| Formula | Space group | Case | Theory | Remark | ω_max(Γ) [1/cm] | experiment |
|---|---|---|---|---|---|---|
| m-LaNbO4 | - | - | r2SCAN meta-GGA | without LO-TO splitting | 803 | highest zone-centre phonon = 803 cm⁻¹ (at room temperature, by Raman spectroscopy, on a polycrystal) |
| La4AsPI4 | C2/m, #12 | lattice parameters set to La4AsPBr4 values | r²SCAN+D3(BJ) | without LO-TO splitting | 281 | - |
| Ga2O3 | Ia-3 | - | DFT (PBEsol) | without LO-TO splitting | 695 | Ga2O3 (β, C2/m): highest zone-centre phonon = 772 cm⁻¹ (298 K, Ag(10), highest Raman-active mode) |
| LaYInAl | F-43m | - | r2SCAN meta-GGA | without LO-TO splitting | 204 | - |